Calculated properties

[r²SCAN] intermetallic LaAg3Ga (Cm): energy above hull = 78 meV/atom, cohesive energy = 3.36 eV/atom, states at Fermi level = 0.42 per eV per atom, unenhanced Sommerfeld coefficient = 4.95 mJ/(mol K²), density = 8.19 g/cm³
[r²SCAN] La3Fe7B2 (R-3m): energy above hull = 171 meV/atom, cohesive energy = 4.69 eV/atom, states at Fermi level = 0.59 per eV per atom, unenhanced Sommerfeld coefficient = 16.7 mJ/(mol K²), density = 7.45 g/cm³
[r²SCAN] Li6CeU2N6 (lithium cerium uranium nitride) (P-3): energy above hull = 2 meV/atom, cohesive energy = 4.68 eV/atom, states at Fermi level = 0.34 per eV per atom, unenhanced Sommerfeld coefficient = 12.2 mJ/(mol K²), density = 6.83 g/cm³, formation energy with spin-orbit coupling = -1.161 eV/atom
[r2SCAN+rVV10] NaCl-type erbium antimonide (ErSb) (remark: 4f levels left out): energy above hull = 0.0 meV/atom, states at Fermi level = 0.11 per eV per atom, unenhanced Sommerfeld coefficient = 0.54 mJ/(mol K²), density = 8.43 g/cm³, formation energy with spin-orbit coupling = -1.346 eV/atom; vs experiment: formation enthalpy -218 kJ/mol (direct-reaction calorimetry)
[r²SCAN] Ni6Zn5Ge (nickel zinc germanide) (Immm): energy above hull = 0.0 meV/atom, cohesive energy = 3.52 eV/atom, states at Fermi level = 0.38 per eV per atom, unenhanced Sommerfeld coefficient = 10.7 mJ/(mol K²), density = 8.92 g/cm³
[r²SCAN] intermetallic La6Co3Ag (P2_1/m): energy above hull = 98 meV/atom, cohesive energy = 4.07 eV/atom, states at Fermi level = 0.66 per eV per atom, unenhanced Sommerfeld coefficient = 15.6 mJ/(mol K²), density = 6.63 g/cm³
[r²SCAN] HfNi5 (F-43m): energy above hull = 19 meV/atom, cohesive energy = 5.25 eV/atom, states at Fermi level = 0.71 per eV per atom, unenhanced Sommerfeld coefficient = 10.08 mJ/(mol K²), density = 10.82 g/cm³, formation energy with spin-orbit coupling = -0.316 eV/atom
[r²SCAN] intermetallic V6PtGa (Pm-3): energy above hull = 9 meV/atom, cohesive energy = 4.95 eV/atom, states at Fermi level = 0.91 per eV per atom, unenhanced Sommerfeld coefficient = 17.20 mJ/(mol K²), density = 8.67 g/cm³, formation energy with spin-orbit coupling = -0.385 eV/atom
[r²SCAN] intermetallic La2RhGa2 (C2/m): energy above hull = 63 meV/atom, cohesive energy = 4.55 eV/atom, states at Fermi level = 0.79 per eV per atom, unenhanced Sommerfeld coefficient = 9.35 mJ/(mol K²), density = 7.37 g/cm³
[r²SCAN] Co2PdSe4 (cobalt palladium selenide) (Fd-3m): energy above hull = 8 meV/atom, cohesive energy = 3.73 eV/atom, states at Fermi level = 0.45 per eV per atom, unenhanced Sommerfeld coefficient = 7.49 mJ/(mol K²), density = 7.05 g/cm³
[r²SCAN] intermetallic La8CoIrPd2 (P2/m): energy above hull = 80 meV/atom, cohesive energy = 4.70 eV/atom, states at Fermi level = 0.78 per eV per atom, unenhanced Sommerfeld coefficient = 22.2 mJ/(mol K²), density = 6.87 g/cm³, formation energy with spin-orbit coupling = -0.400 eV/atom
[r²SCAN] PdPt4Zn (P-1): energy above hull = 56 meV/atom, cohesive energy = 4.93 eV/atom, states at Fermi level = 1.02 per eV per atom, unenhanced Sommerfeld coefficient = 14.52 mJ/(mol K²), density = 17.65 g/cm³, formation energy with spin-orbit coupling = -0.207 eV/atom
[r²SCAN] Ag7Ga5 (C2/m): energy above hull = 40 meV/atom, cohesive energy = 2.83 eV/atom, states at Fermi level = 0.27 per eV per atom, unenhanced Sommerfeld coefficient = 7.8 mJ/(mol K²), density = 8.99 g/cm³
[r²SCAN] Nb5GaB2 (niobium gallium boride) (I4/mcm): energy above hull = 18 meV/atom, cohesive energy = 6.49 eV/atom, states at Fermi level = 0.48 per eV per atom, unenhanced Sommerfeld coefficient = 9.04 mJ/(mol K²), density = 7.95 g/cm³
[r²SCAN] barium pernitride (BaN2) (I4/mmm): energy above hull = 0.0 meV/atom, cohesive energy = 4.55 eV/atom, states at Fermi level = 0.09 per eV per atom, unenhanced Sommerfeld coefficient = 0.60 mJ/(mol K²), density = 4.90 g/cm³
[r²SCAN] intermetallic Ca3Pd2Cu (Pnma): energy above hull = 29 meV/atom, cohesive energy = 3.56 eV/atom, states at Fermi level = 0.49 per eV per atom, unenhanced Sommerfeld coefficient = 6.96 mJ/(mol K²), density = 4.66 g/cm³
[r²SCAN] TmNi2Si2 (thulium nickel silicide) (I4/mmm): energy above hull = 0.0 meV/atom, states at Fermi level = 0.60 per eV per atom, unenhanced Sommerfeld coefficient = 7.00 mJ/(mol K²), density = 7.89 g/cm³
[r²SCAN] Yb3Ge5 (ytterbium germanide) (P-62m): energy above hull = 0.0 meV/atom, cohesive energy = 3.84 eV/atom, states at Fermi level = 0.68 per eV per atom, unenhanced Sommerfeld coefficient = 12.80 mJ/(mol K²), density = 8.56 g/cm³, formation energy with spin-orbit coupling = -0.674 eV/atom; vs experiment: density 8.77 g/cm³ (Th3Pd5 type, X-ray diffraction)
[r²SCAN] intermetallic CaIrGaSn (Cmc2_1): energy above hull = 13 meV/atom, cohesive energy = 4.48 eV/atom, states at Fermi level = 0.41 per eV per atom, unenhanced Sommerfeld coefficient = 3.88 mJ/(mol K²), density = 8.46 g/cm³, formation energy with spin-orbit coupling = -0.639 eV/atom
[r²SCAN] intermetallic LiThPt2Ga2 (P-3m1): energy above hull = 0.0 meV/atom, cohesive energy = 5.07 eV/atom, states at Fermi level = 0.50 per eV per atom, unenhanced Sommerfeld coefficient = 7.14 mJ/(mol K²), density = 11.59 g/cm³, formation energy with spin-orbit coupling = -0.975 eV/atom
[r²SCAN] NiZr6N3 (nickel zirconium nitride) (P2_1/m): energy above hull = 93 meV/atom, cohesive energy = 6.55 eV/atom, states at Fermi level = 0.48 per eV per atom, unenhanced Sommerfeld coefficient = 11.4 mJ/(mol K²), density = 6.96 g/cm³
[r2SCAN+rVV10] Tl3CdBr6 (P21/c): energy above hull = 59 meV/atom, cohesive energy = 2.60 eV/atom, states at Fermi level = 0.36 per eV per atom, unenhanced Sommerfeld coefficient = 8.6 mJ/(mol K²), density = 6.29 g/cm³, formation energy with spin-orbit coupling = -0.822 eV/atom
[r²SCAN] La2Au6Zn (P-3m1): energy above hull = 56 meV/atom, cohesive energy = 3.99 eV/atom, states at Fermi level = 0.42 per eV per atom, unenhanced Sommerfeld coefficient = 8.91 mJ/(mol K²), density = 13 g/cm³, formation energy with spin-orbit coupling = -0.669 eV/atom
[r²SCAN] intermetallic MgTiCo2 (P4/mmm): energy above hull = 122 meV/atom, cohesive energy = 4.05 eV/atom, states at Fermi level = 0.26 per eV per atom, unenhanced Sommerfeld coefficient = 2.40 mJ/(mol K²), density = 6.00 g/cm³